Simulation summary

When CsCaLaTe3 (space group Cmcm) (element: Cs) is calculated with PBEsol, harmonic, the ratio of the lowest phonon gap's upper edge to its lower (1 if there is no gap) by PBEsol is 1.32, the zero-point energy by PBEsol is 17.0 meV per atom, the vibrational entropy at 298 K by PBEsol is 308.4 J/(mol K), the mean frequency of Cs's vibrations by PBEsol is 39 cm⁻¹, the mean force constant of Cs by PBEsol is 14 N/m and the root-mean-square displacement of Cs along one axis at 0 K by PBEsol is 0.0626 Å.
When KBiTi2O6 (space group Pmm2) is calculated with PET-MAD, quasi-harmonic to first order, at constant pressure (on a structure that the potential relaxed and DFT didn't), the heat capacity at constant pressure at 300 K by a learned potential is 201 J/(mol K).
We ran a learned potential, harmonic, at constant volume, on a structure that the potential relaxed and DFT didn't on GeSbTi (space group P4/nmm, #129) and found that its harmonic heat capacity at 298 K by a learned potential is 70.2 J/(mol K).
When BaHRb$_3$Te$_2$ (space group I4mm, #107) (element: Ba) is calculated with r2SCAN, harmonic, the ratio of the lowest phonon gap's upper edge to its lower (1 if there is no gap) by r2SCAN is 5.5, the zero-point energy by r2SCAN is 30.5 meV per atom, the vibrational entropy at 298 K by r2SCAN is 327.6 J/(mol K), the harmonic heat capacity at 298 K by r2SCAN is 157.5 J/(mol K), the mean frequency of Ba's vibrations by r2SCAN is 63 cm⁻¹ and the root-mean-square displacement of Ba along one axis at 298 K by r2SCAN is 0.151 Å.
We ran a learned potential, harmonic, at constant volume, on a structure that the potential relaxed and DFT didn't on CsPbBr3 (space group Pnma) and found that its harmonic heat capacity at 298 K by a learned potential is 123.0 J/(mol K).
We ran PET-OMAD-S (machine-learned potential) on half-Heusler BiNiY (space group F-43m, #216) and found that its lowest optical phonon at the zone centre (negative if imaginary) is 147.9 cm⁻¹, its mean linear thermal expansion coefficient at 300 K is 12.39 10⁻⁶/K, its mean Grüneisen parameter at 300 K is 1.753, its heat capacity at constant pressure at 300 K is 73.41 J/(mol K) and its entropy at 298.15 K is 113.28 J/(mol K).
When BH$_4$Li (space group P4$_2$/mnm, #136) is calculated with a learned potential, harmonic, on a structure that the potential relaxed and DFT didn't, the ratio of the lowest phonon gap's upper edge to its lower (1 if there is no gap) by a learned potential is 1.82, the zero-point energy by a learned potential is 193.1 meV per atom and the vibrational entropy at 298 K by a learned potential is 60.6 J/(mol K). In the lab, BH4Li (Pnma) shows a standard entropy of 75.84 J/(mol K) (298.15 K, quoted from the HSC 5.1 thermochemical database).
When Ba2IrNbO6 (space group Fm-3m, no. 225) is calculated with PET-MAD, harmonic (on a structure that the potential relaxed and DFT didn't), the ratio of the lowest phonon gap's upper edge to its lower (1 if there is no gap) by a learned potential is 1.26, the zero-point energy by a learned potential is 57.5 meV per atom, the vibrational entropy at 298 K by a learned potential is 228 J/(mol K) and the harmonic heat capacity at 298 K by a learned potential is 202 J/(mol K).
We ran PBEsol, harmonic on AlCaSi (space group I4$_1$md, #109) (element: Al) and found that its ratio of the lowest phonon gap's upper edge to its lower (1 if there is no gap) by PBEsol is 1.05, its zero-point energy by PBEsol is 40.4 meV per atom, its vibrational entropy at 298 K by PBEsol is 86.7 J/(mol K), its mean frequency of Al's vibrations by PBEsol is 245 cm⁻¹, its mean force constant of Al by PBEsol is 125 N/m and its root-mean-square displacement of Al along one axis at 0 K by PBEsol is 0.0664 Å.
When GeLaRuSi (space group Cmcm, #63) is calculated with PET-OMat, quasi-harmonic to first order, at constant pressure (on a structure that the potential relaxed and DFT didn't), the heat capacity at constant pressure at 300 K by a learned potential is 93.6 J/(mol K).
When BaK$_2$O$_4$Si (space group I4/mcm, #140) (element: Si) is calculated with PBEsol, harmonic, at constant volume, the harmonic heat capacity at 298 K by PBEsol is 158.4 J/(mol K).
We ran r2SCAN, harmonic on LaRhPtGeSi (space group P4/nmm) and found that its ratio of the lowest phonon gap's upper edge to its lower (1 if there is no gap) by r2SCAN is 1.33, its zero-point energy by r2SCAN is 31.1 meV per atom and its vibrational entropy at 298 K by r2SCAN is 172.0 J/(mol K).
We ran GGA-PBEsol on rorisite (CaClF) (space group P4/nmm, #129) and found that its lowest optical phonon at the zone centre (negative if imaginary) is 139.9 cm⁻¹, its mean linear thermal expansion coefficient at 300 K is 23.38 10⁻⁶/K, its mean Grüneisen parameter at 300 K is 1.795, its heat capacity at constant pressure at 300 K is 70.86 J/(mol K) and its entropy at 298.15 K is 84.00 J/(mol K).
When Lu (space group P6$_3$/mmc, #194) is calculated with GGA-PBEsol, the lowest optical phonon at the zone centre (negative if imaginary) is 73.09 cm⁻¹, the mean linear thermal expansion coefficient at 300 K is 8.667 10⁻⁶/K, the thermal expansion coefficient across the c axis at 300 K is 5.660 10⁻⁶/K, the thermal expansion coefficient along the c axis at 300 K is 14.68 10⁻⁶/K, the mean Grüneisen parameter at 300 K is 0.854 and the heat capacity at constant pressure at 300 K is 25.85 J/(mol K). In experiments on Lu (P63/mmc), the linear thermal expansion coefficient is 9.9 10⁻⁶/K (hcp, 297 K, polycrystal average), the linear thermal expansion coefficient is 4.8 10⁻⁶/K (in the basal plane, 295 K, CRC Handbook rare-earth table), the linear thermal expansion coefficient is 20 10⁻⁶/K (along c, 293 K), the Grüneisen parameter is 1.15 (hcp) and the heat capacity is 26.86 J/(mol K) (298.15 K).
When cubic AsB (space group F-43m, #216) is calculated with GGA-PBEsol, the mean linear thermal expansion coefficient at 300 K is 3.974 10⁻⁶/K, the mean Grüneisen parameter at 300 K is 0.805, the heat capacity at constant pressure at 300 K is 34.36 J/(mol K) and the entropy at 298.15 K is 31.52 J/(mol K). Experimentally, AsB (F-43m) has a linear thermal expansion coefficient of 4.2 10⁻⁶/K (298 K, X-ray diffraction), a Grüneisen parameter of 0.82 (cubic), a heat capacity of 32.382 J/(mol K) (298.15 K) and a standard entropy of 31.5 J/(mol K) (298 K).
When B$_2$Na$_3$O$_6$Tb (space group P2$_1$2$_1$2$_1$, #19) is calculated with r2SCAN, quasi-harmonic to first order, at constant pressure, with the electrons' part, if any, the heat capacity at constant pressure at 300 K by r2SCAN is 214 J/(mol K).
We ran GGA-PBEsol on Bi$_2$SeTe$_3$Tl$_2$ (space group Cm, #8) and found that its mean linear thermal expansion coefficient at 300 K is 19.94 10⁻⁶/K, its mean Grüneisen parameter at 300 K is 1.695, its heat capacity at constant pressure at 300 K is 203.12 J/(mol K) and its entropy at 298.15 K is 430.72 J/(mol K).
We ran PET-OMAD-S (machine-learned potential) on rock-salt SSc and found that its mean linear thermal expansion coefficient at 300 K is 10.26 10⁻⁶/K, its mean Grüneisen parameter at 300 K is 1.493, its heat capacity at constant pressure at 300 K is 45.02 J/(mol K) and its entropy at 298.15 K is 50.40 J/(mol K).
When O$_2$Se (space group Cmce, #64) is calculated with a learned potential, harmonic, at constant volume, on a structure that the potential relaxed and DFT didn't, the harmonic heat capacity at 298 K by a learned potential is 55.5 J/(mol K). Experimentally, O2Se (P42/mbc) has a heat capacity of 58.23 J/(mol K) (298.15 K, low-temperature calorimetry).
We ran PBEsol, quasi-harmonic to first order, at constant pressure on Hf$_4$NZr$_4$ (space group P3m1, #156) and found that its heat capacity at constant pressure at 300 K by PBEsol is 214.2 J/(mol K).
We ran PET-OMAD-S (machine-learned potential) on wurtzite InN (pressurized to 1.5 GPa) and found that its lowest optical phonon at the zone centre (negative if imaginary) is 77.87 cm⁻¹, its mean linear thermal expansion coefficient at 300 K is 4.960 10⁻⁶/K, its thermal expansion coefficient across the c axis at 300 K is 4.315 10⁻⁶/K, its thermal expansion coefficient along the c axis at 300 K is 6.251 10⁻⁶/K, its mean Grüneisen parameter at 300 K is 0.970 and its heat capacity at constant pressure at 300 K is 39.30 J/(mol K). In experiments on InN (P63mc) at ambient pressure, the linear thermal expansion coefficient is 3.8 10⁻⁶/K (in the basal plane, 295 K), the linear thermal expansion coefficient is 3 10⁻⁶/K (along c) and the heat capacity is 38.64 J/(mol K) (297 K, differential scanning calorimetry). In experiments on InN (wurtzite, P63mc) at ambient pressure, the linear thermal expansion coefficient is 3.8 10⁻⁶/K (298 K).
When fcc Cu is calculated with GGA-PBEsol, the mean linear thermal expansion coefficient at 300 K is 14.11 10⁻⁶/K, the mean Grüneisen parameter at 300 K is 2.028, the heat capacity at constant pressure at 300 K is 24.23 J/(mol K) and the entropy at 298.15 K is 31.26 J/(mol K). As measured, it has a linear thermal expansion coefficient of 17 10⁻⁶/K (annealed), a Grüneisen parameter of 1.96 (fcc, 298 K, from expansion, compressibility and heat capacity), a heat capacity of 24.5 J/(mol K) (fcc, 293 K) and a standard entropy of 33.3 J/(mol K) (from free-energy function at 298.15 K).
When ordered AlAs$_{0.5}$P$_{0.5}$ (space group P-4m2, #115) is calculated with PET-OMAD-S (machine-learned potential), the mean linear thermal expansion coefficient at 300 K is 3.627 10⁻⁶/K, the mean Grüneisen parameter at 300 K is 0.498, the heat capacity at constant pressure at 300 K is 43.02 J/(mol K) and the entropy at 298.15 K is 49.88 J/(mol K).
We ran r2SCAN with the coupling to phonons on Ga$_2$La (space group P6/mmm, #191) and found that its Sommerfeld coefficient γ in r2SCAN is 5.43 mJ/(mol K²). In the lab, it shows a Sommerfeld coefficient of 5.1 mJ/(mol K²) (specific heat).